First-principles data

Compound & Space group & Case & Functional & Remark & Theoretical band gap [eV] & experiment \\
\hline
In2Sn2Y & Cmcm & - & r2SCAN meta-GGA & - & 0.0 & - \\
ilmenite FeO3Ti & - & r2SCAN+U relaxed structure & PBEsol-1/2 & - & 0.1 & - \\
PdTe2 & Pnma & - & r2SCAN+rVV10 & - & 0.0 & PdTe2 (C6, P-3m1): band gap 0 eV (a metal, no gap) \\
Cs6H4S & Cmcm & - & HSE06 hybrid DFT & - & 3.4 & - \\
BaMn2PSb & I4mm & (110)-layered antiferromagnetic order & DFT (PBEsol) & - & 0.0 & - \\
YO2 & P-1 & - & DFT (PBEsol) & - & 0.0 & - \\
Bi4I & C2/m & - & r2SCAN+rVV10 & - & 0.0 & - \\
Ge3S2Se4 & P3m1 & - & r2SCAN+D3(BJ) & doubtful: the gap is so narrow that the bands may be crossed or inverted & 0.0 & - \\
SnSb & Pmma & 1 + 1 superlattice & OFR2 & - & 0.0 & SnSb (phase not stated): band gap 0 eV (a metal, no gap) \\
ScRu2In & P4/mmm & - & HSE06 hybrid DFT & - & 0.0 & - \\
AlGeIn3O8 & Cm & - & HSE06 hybrid DFT & - & 3.0 & - \\
BiCuSe3 & C2/m & - & HSE06 hybrid DFT & - & 0.0 & - \\
Hf2PZn & P21/m & - & r2SCAN meta-GGA & - & 0.0 & - \\
Au5GeZn4 & P4/mmm & - & LAK & - & 0.0 & - \\
AsO4Yb & I41/amd & +1.5% axial strain in the [001] direction & DFT (PBEsol) & 4f levels left out & 3.6 & - \\
CaS6Sr5 & C2/m & - & HSE06 hybrid DFT & - & 3.4 & - \\
Cd2HgSSe2 & Cm & - & HSE06 hybrid DFT & - & 1.0 & - \\
Np3O12PtTl2 & R-3m & - & HSE06 hybrid DFT & - & 2.6 & - \\
high-temperature hexagonal Al2BaO4 & - & - & B1WC & - & 5.4 & Al2BaO4 (P63): optical gap 6.5 eV (roughly, at 10 K, by ultraviolet excitation spectroscopy, on a powder) \\
BaGe2Te5 & R32 & - & G0W0 with spin-orbit coupling & - & 1.4 & - \\
SbAs3O4F4 & P1 & - & HSE06+D3(BJ) & - & 5.1 & - \\
BeCN2 & I-42d & - & PBE0-1/3 & - & 7.4 & - \\
Al2MoTi & Imm2 & - & HSE06 hybrid DFT & - & 0.0 & - \\
CaCdCl6Pb & P-31c & - & HSE06 hybrid DFT & - & 4.7 & - \\
AlCo2GaHf2Ir2 & P-4m2 & - & r2SCAN meta-GGA & - & 0.0 & - \\
Bi4SSeTe4 & P2/m & - & vdW-DF3-opt1 & - & 0.3 & - \\
C11H9ClN2O4 & P-1 & - & HSE06 hybrid DFT & - & 2.2 & - \\
CuFe2Se4Tl & P31 & - & HSEsol & - & 1.4 & - \\
Al2N4SiZn & Imma & - & r2SCAN meta-GGA & - & 3.4 & - \\
BaC2O6Zn & R3 & - & r2SCAN+rVV10 & - & 4.3 & - \\
ZnCd2Se3 & I212121 & - & optPBE-vdW & - & 0.0 & ZnCd2Se3 (alloy, P63mc): band gap 1.99 eV (295 K, photoluminescence) \\
Ge7Y3 & Cmmm & - & r2SCAN meta-GGA & - & 0.0 & - \\